[DFT-r2SCAN] orthorhombic CuRuO₄ (space group Pnc2, #30): convex hull distance ΔE_hull = 35 meV atom⁻¹, cohesive energy E_c = 4.44 eV per atom, N(E_F) = 0.19 per eV per atom, bare electronic specific heat coefficient γ = 2.70 mJ/(mol K²), ρ_calc = 6.34 g cm⁻³
[DFT-r2SCAN] Ta3AlC (space group Cmcm): convex hull distance ΔE_hull = 34 meV atom⁻¹, cohesive energy E_c = 7.53 eV per atom, N(E_F) = 0.34 per eV per atom, bare electronic specific heat coefficient γ = 4.05 mJ/(mol K²), ρ_calc = 13.08 g cm⁻³, formation energy per atom including spin-orbit coupling = -0.529 eV per atom
[PBEsol+DMFT] MoCoPt2 (space group Cmcm): electronic specific heat coefficient = 23.592 mJ/(mol K²)
[harmonic phonons in HSE06 (as a correction to r2SCAN's)] CuZnGePN4 (space group I-4): high-to-low edge ratio of the lowest-lying vibrational band gap with the HSE06 hybrid functional (1 for a gapless spectrum) = 1.11, HSE06 zero-point energy = 86.6 meV atom⁻¹, HSE06 vibrational entropy S_vib at 298 K = 130.4 J/(mol K), isochoric phonon heat capacity at 298 K (harmonic, HSE06 hybrid functional) = 132.0 J/(mol K)
[r2SCAN, harmonic] geikielite (MgTiO₃) (space group R-3, #148): vib. entropy (298 K, r2SCAN) = 74.0 J/(mol K), ω_max(Γ) (r2SCAN, no LO-TO splitting) = 717 1/cm, frequency of the most unstable phonon mode from r2SCAN (negative, or 0 if all modes are stable) = 0 1/cm, lowest zone-centre optical mode frequency calculated with r2SCAN (negative if imaginary) = 227 1/cm, average phonon frequency (r2SCAN) = 404 1/cm, r2SCAN ZPE = 75.1 meV atom⁻¹; vs lab value: standard entropy 74.52 J/(mol K) (298 K), highest zone-centre phonon 714 cm⁻¹ (powder, 293 K, Raman spectroscopy)
[DFT-r2SCAN] hexagonal Mg₄Zn₃ (space group P6/mmm, #191): convex hull distance ΔE_hull = 33 meV atom⁻¹, cohesive energy E_c = 1.68 eV per atom, N(E_F) = 0.32 per eV per atom, bare electronic specific heat coefficient γ = 5.32 mJ/(mol K²), ρ_calc = 3.80 g cm⁻³
[r2SCAN, quasi-harmonic to first order, at constant pressure, with the electrons' part, if any] MgVO3 (space group Cmcm): r2SCAN isobaric heat capacity at room temperature = 90.0 J/(mol K)
[r2SCAN+U] monoclinic Ba₂CaMnO₆ (space group C2/c, #15): convex hull distance ΔE_hull = 124 meV atom⁻¹, N(E_F) = 0.33 per eV per atom, bare electronic specific heat coefficient γ = 7.7 mJ/(mol K²), ρ_calc = 5.39 g cm⁻³
[PBEsol+DMFT] rhombohedral BaLa₂Ru (space group R3m, #160): electronic specific heat coefficient = 5.328 mJ/(mol K²)
[DFT-r2SCAN] orthorhombic SrCo₂GaN (space group Cmcm, #63): convex hull distance ΔE_hull = 105 meV atom⁻¹, cohesive energy E_c = 4.12 eV per atom, N(E_F) = 0.58 per eV per atom, bare electronic specific heat coefficient γ = 6.80 mJ/(mol K²), ρ_calc = 6.43 g cm⁻³
[PBEsol+DMFT] tetragonal RhPd₄Ni₄(100) surface (space group I4/mmm, #139), slab thickness = 7.9 Å: electronic specific heat coefficient = 106.20 mJ/(mol K²)
[DFT-r2SCAN] B2 MnNi (space group Pm-3m, #221): isobaric heat capacity at room temperature = 47.0 J/(mol K), specific heat (300 K) = 0.414 kJ/(kg K), electronic specific heat C_el = 0.6 J/(mol K)
[DFT-r2SCAN] YGeSi (space group Cmcm): convex hull distance ΔE_hull = 68 meV atom⁻¹, cohesive energy E_c = 4.83 eV per atom, N(E_F) = 0.41 per eV per atom, bare electronic specific heat coefficient γ = 2.94 mJ/(mol K²), ρ_calc = 5.02 g cm⁻³
[DFT-r2SCAN] BaPtGe (space group P213): 50 K vibrational entropy = 22.5 J/(mol K), 100 K vibrational entropy = 55.8 J/(mol K), 200 K vibrational entropy = 100.5 J/(mol K), 298 K vibrational entropy = 129.0 J/(mol K), 600 K vibrational entropy = 180.3 J/(mol K), 1000 K vibrational entropy = 218.4 J/(mol K)
[DFT-r2SCAN] orthorhombic Ni₄PdPt (space group Pmmm, #47): convex hull distance ΔE_hull = 44 meV atom⁻¹, cohesive energy E_c = 4.75 eV per atom, N(E_F) = 1.13 per eV per atom, bare electronic specific heat coefficient γ = 16.02 mJ/(mol K²), ρ_calc = 12.12 g cm⁻³, formation energy per atom including spin-orbit coupling = -0.019 eV per atom
[PET-OMAD-S (machine-learned potential)] cubic Cu₃Ge (space group Pm-3m, #221): frequency of the lowest Γ-point optical mode (negative values denote imaginary frequencies) = 122.7 1/cm, average linear thermal expansion coefficient at room temperature = 23.69 10⁻⁶/K, Grüneisen coefficient at a temperature of 300 K = 2.678, Cp (300 K) = 101.24 J/(mol K), entropy at 298.15 K = 146.84 J/(mol K)
[PBEsol+DMFT] trigonal NiSiP₂ (space group P3m1, #156): electronic specific heat coefficient = 3.960 mJ/(mol K²)
[DFT-r2SCAN] tetragonal Ni₂AuIn (space group P4/mmm, #123): frequency of the lowest Γ-point optical mode (negative values denote imaginary frequencies) = 99.20 1/cm, average linear thermal expansion coefficient at room temperature = 13.79 10⁻⁶/K, Grüneisen coefficient at a temperature of 300 K = 2.438, Cp (300 K) = 99.72 J/(mol K), entropy at 298.15 K = 149.92 J/(mol K)
[DFT-r2SCAN] orthorhombic Zr₄N (space group Cmce, #64): equilibrium volume at room temperature = 19.64 Å³ per atom, ρ(300 K) = 6.41 g cm⁻³, bulk modulus without zero-point or thermal effects = 117 GPa, bulk modulus K at T = 0 K = 116 GPa, bulk modulus K at room temperature = 115 GPa, isobaric heat capacity at room temperature = 113.5 J/(mol K)
[r2SCAN+rVV10] Tl3AgU2S6 (space group C2/m): convex hull distance ΔE_hull = 22 meV atom⁻¹, cohesive energy E_c = 4.49 eV per atom, N(E_F) = 0.15 per eV per atom, bare electronic specific heat coefficient γ = 4.3 mJ/(mol K²), ρ_calc = 7.53 g cm⁻³, formation energy per atom including spin-orbit coupling = -1.064 eV per atom
[DFT-r2SCAN] YNbSi (space group P4/nmm): convex hull distance ΔE_hull = 0.0 meV atom⁻¹, cohesive energy E_c = 5.79 eV per atom, N(E_F) = 0.35 per eV per atom, bare electronic specific heat coefficient γ = 2.46 mJ/(mol K²), ρ_calc = 5.57 g cm⁻³
[DFT-r2SCAN] kononovite (NaMg(SO₄)F): 50 K vibrational entropy = 10.4 J/(mol K), 100 K vibrational entropy = 39.2 J/(mol K), 200 K vibrational entropy = 99.2 J/(mol K), 298 K vibrational entropy = 148.8 J/(mol K), 600 K vibrational entropy = 259.2 J/(mol K), 1000 K vibrational entropy = 352.8 J/(mol K)
[DFT-r2SCAN] orthorhombic Co₂Ni (space group Immm, #71): convex hull distance ΔE_hull = 40 meV atom⁻¹, cohesive energy E_c = 4.68 eV per atom, N(E_F) = 1.06 per eV per atom, bare electronic specific heat coefficient γ = 7.47 mJ/(mol K²), ρ_calc = 9.19 g cm⁻³
[DFT-r2SCAN] pyrochlore Cd₂Os₂O₇: heat capacity at 50 K and constant volume = 46 J/(mol K), heat capacity at 100 K and constant volume = 103 J/(mol K), heat capacity at 200 K and constant volume = 177 J/(mol K), heat capacity at 298 K and constant volume = 216 J/(mol K), heat capacity at 600 K and constant volume = 255 J/(mol K), heat capacity at 1000 K and constant volume = 267 J/(mol K)
[DFT-r2SCAN] Ca2(O2)F2 (space group C2/m): 50 K vibrational entropy = 4.2 J/(mol K), 100 K vibrational entropy = 24.6 J/(mol K), 200 K vibrational entropy = 80.4 J/(mol K), 298 K vibrational entropy = 126.6 J/(mol K), 600 K vibrational entropy = 220.8 J/(mol K), 1000 K vibrational entropy = 294.6 J/(mol K)
[DFT-r2SCAN] tetragonal Nb₂RhPd (space group P4/mmm, #123): convex hull distance ΔE_hull = 29 meV atom⁻¹, cohesive energy E_c = 5.99 eV per atom, N(E_F) = 0.85 per eV per atom, bare electronic specific heat coefficient γ = 8.00 mJ/(mol K²), ρ_calc = 10.34 g cm⁻³
[PBEsol+DMFT] monoclinic Ru₂PtAl₃ (space group P2/m, #10): electronic specific heat coefficient = 3.198 mJ/(mol K²)
[PBEsol+DMFT] cubic ScNi₅ (space group F-43m, #216): electronic specific heat coefficient = 34.950 mJ/(mol K²)
[DFT-r2SCAN] orthorhombic PtCuAu₁₄ (space group Amm2, #38): convex hull distance ΔE_hull = 29 meV atom⁻¹, cohesive energy E_c = 3.59 eV per atom, N(E_F) = 0.36 per eV per atom, bare electronic specific heat coefficient γ = 13.6 mJ/(mol K²), ρ_calc = 18.33 g cm⁻³, formation energy per atom including spin-orbit coupling = 0.005 eV per atom
[r2SCAN+rVV10] monoclinic C₇H₅KOS (space group C2/c, #15): 50 K vibrational entropy = 32 J/(mol K), 100 K vibrational entropy = 75 J/(mol K), 200 K vibrational entropy = 146 J/(mol K), 298 K vibrational entropy = 201 J/(mol K), 600 K vibrational entropy = 344 J/(mol K), 1000 K vibrational entropy = 486 J/(mol K)
[r2SCAN+rVV10] monoclinic InGa₂Sb₃ (space group Cc, #9): heat capacity at 50 K and constant volume = 59.4 J/(mol K), heat capacity at 100 K and constant volume = 106.8 J/(mol K), heat capacity at 200 K and constant volume = 136.2 J/(mol K), heat capacity at 298 K and constant volume = 143.4 J/(mol K), heat capacity at 600 K and constant volume = 148.2 J/(mol K), heat capacity at 1000 K and constant volume = 148.8 J/(mol K)
[DFT-r2SCAN] orthorhombic CrRhIr₂ (space group Amm2, #38): convex hull distance ΔE_hull = 34 meV atom⁻¹, cohesive energy E_c = 5.98 eV per atom, N(E_F) = 0.85 per eV per atom, bare electronic specific heat coefficient γ = 8.00 mJ/(mol K²), ρ_calc = 16.43 g cm⁻³, formation energy per atom including spin-orbit coupling = -0.188 eV per atom